Calculated properties

* ZrTi$_{2}$Ni$_{3}$PdAs$_{4}$ (Pm, #6): r2SCAN meta-GGA convex hull distance ΔE$_{hull}$ 40 meV per atom, cohesive energy E$_{c}$ 4.83 eV atom⁻¹, density of states at the Fermi level 0.19 per eV per atom, bare Sommerfeld coefficient 4.8 mJ/(mol K²), calculated density 7.37 g/cm3
* spinel tricobalt tetraselenide (Co3Se4) (Fd$\bar{3}$m, #227): r2SCAN meta-GGA S$_{vib}$(50 K) 13.3 J/(mol K), S$_{vib}$(100 K) 56.7 J/(mol K), S$_{vib}$(200 K) 142.1 J/(mol K), S$_{vib}$(298 K) 203.7 J/(mol K), S$_{vib}$(600 K) 320.6 J/(mol K), S$_{vib}$(1000 K) 408.8 J/(mol K)
* YAg$_{3}$Al (P2$_{1}$/m, #11): r2SCAN meta-GGA convex hull distance ΔE$_{hull}$ 78 meV per atom, cohesive energy E$_{c}$ 3.51 eV atom⁻¹, density of states at the Fermi level 0.39 per eV per atom, bare Sommerfeld coefficient 4.60 mJ/(mol K²), calculated density 7.46 g/cm3
* Mn$_{7}$Co (R$\bar{3}$m, #166): PBEsol+DMFT Sommerfeld parameter γ 148.64 mJ/(mol K²)
* Co$_{2}$HfIn (P4/mmm, #123): r2SCAN meta-GGA convex hull distance ΔE$_{hull}$ 92 meV per atom, cohesive energy E$_{c}$ 4.76 eV atom⁻¹, density of states at the Fermi level 0.45 per eV per atom, bare Sommerfeld coefficient 4.28 mJ/(mol K²), calculated density 10.89 g/cm3, DFT+SOC formation energy -0.215 eV atom⁻¹
* Ca$_{2}$RhCu$_{3}$ (R$\bar{3}$m, #166): r2SCAN meta-GGA convex hull distance ΔE$_{hull}$ 0.0 meV per atom, cohesive energy E$_{c}$ 3.81 eV atom⁻¹, density of states at the Fermi level 0.32 per eV per atom, bare Sommerfeld coefficient 4.44 mJ/(mol K²), calculated density 6.15 g/cm3
* Ti$_{5}$NbO$_{12}$ (C2/m, #12): r2SCAN+U convex hull distance ΔE$_{hull}$ 13 meV per atom, density of states at the Fermi level 0.29 per eV per atom, bare Sommerfeld coefficient 12.4 mJ/(mol K²), calculated density 4.51 g/cm3
* AgNiSe$_{2}$ (R$\bar{3}$m, #166): r2SCAN meta-GGA convex hull distance ΔE$_{hull}$ 61 meV per atom, cohesive energy E$_{c}$ 3.36 eV atom⁻¹, density of states at the Fermi level 0.42 per eV per atom, bare Sommerfeld coefficient 4.00 mJ/(mol K²), calculated density 6.48 g/cm3
* FeRh$_{2}$Te$_{4}$ (P$\bar{1}$, #2): PBEsol+DMFT Sommerfeld parameter γ 32.634 mJ/(mol K²)
* MnGaSe$_{3}$ (Cmc2$_{1}$, #36): r2SCAN+rVV10 heat capacity at constant volume (50 K) 43.0 J/(mol K), heat capacity at constant volume (100 K) 83.5 J/(mol K), heat capacity at constant volume (200 K) 111.0 J/(mol K), heat capacity at constant volume (298 K) 118.0 J/(mol K), heat capacity at constant volume (600 K) 123.0 J/(mol K), heat capacity at constant volume (1000 K) 124.0 J/(mol K)
* MgP (P4$_{2}$/mnm, #136): r2SCAN meta-GGA S$_{vib}$(50 K) 2.8 J/(mol K), S$_{vib}$(100 K) 12.0 J/(mol K), S$_{vib}$(200 K) 32.6 J/(mol K), S$_{vib}$(298 K) 48.8 J/(mol K), S$_{vib}$(600 K) 81.2 J/(mol K), S$_{vib}$(1000 K) 106.2 J/(mol K)
* NbAs (niobium monoarsenide) (I4$_{1}$md, #109), (110) biaxial strain, ε = +2%: PBEsol+DMFT Sommerfeld parameter γ 0.310 mJ/(mol K²) [measured: NbAs (I41md): Sommerfeld coefficient 0.09 mJ/(mol K²) (below 7 K, by thermal relaxation calorimetry, on three single crystals together)]
* CaLaO$_{2}$(O$_{2}$) (Cm, #8): r2SCAN meta-GGA S$_{vib}$(100 K) 43.2 J/(mol K), S$_{vib}$(200 K) 105.0 J/(mol K), S$_{vib}$(298 K) 151.8 J/(mol K), S$_{vib}$(600 K) 246.0 J/(mol K), S$_{vib}$(1000 K) 319.8 J/(mol K)
* YO(NO$_{3}$) (yttrium oxide nitrate) (Pcca, #54): r2SCAN+rVV10 S$_{vib}$(50 K) 6.6 J/(mol K), S$_{vib}$(100 K) 27.6 J/(mol K), S$_{vib}$(200 K) 71.4 J/(mol K), S$_{vib}$(298 K) 106.8 J/(mol K), S$_{vib}$(600 K) 186.6 J/(mol K), S$_{vib}$(1000 K) 255.0 J/(mol K)
* Ba$_{6}$SbTe$_{2}$I$_{3}$ (C2/m, #12): r2SCAN+rVV10 convex hull distance ΔE$_{hull}$ 0.0 meV per atom, cohesive energy E$_{c}$ 3.95 eV atom⁻¹, density of states at the Fermi level 0.38 per eV per atom, bare Sommerfeld coefficient 10.8 mJ/(mol K²), calculated density 5.08 g/cm3, DFT+SOC formation energy -1.812 eV atom⁻¹
* Sc$_{2}$O$_{2}$Se (P6$_{3}$/mmc, #194): r2SCAN meta-GGA S$_{vib}$(50 K) 4.0 J/(mol K), S$_{vib}$(100 K) 21.5 J/(mol K), S$_{vib}$(200 K) 66.0 J/(mol K), S$_{vib}$(298 K) 103.5 J/(mol K), S$_{vib}$(600 K) 181.5 J/(mol K), S$_{vib}$(1000 K) 243.0 J/(mol K)